Q: What does optB88-vdW give for ilmenite cobalt titanate?
A: The spin moment per Co atom is 2.41 μB.
In the lab, it shows an ordered moment of 3.08 μB (ilmenite, for Co, 1.5 K, neutron powder diffraction).

Task: estimate the PBE0 result for FeSi-type cobalt monosilicide.
Answer: spin moment per Co atom 1.17 μB

Q: What does r2SCAN+D3 give for BaCoF4 (Cmc21)?
A: The spin moment per Co atom is 2.56 μB.
Experiment gives BaCoF4 (Cmc21) an ordered moment of 3.4 μB (for Co, 4.7 K).

Task: estimate the optB86b-vdW result for alpha-cobalt(II) iodide.
Answer: spin moment per Co atom 1.17 μB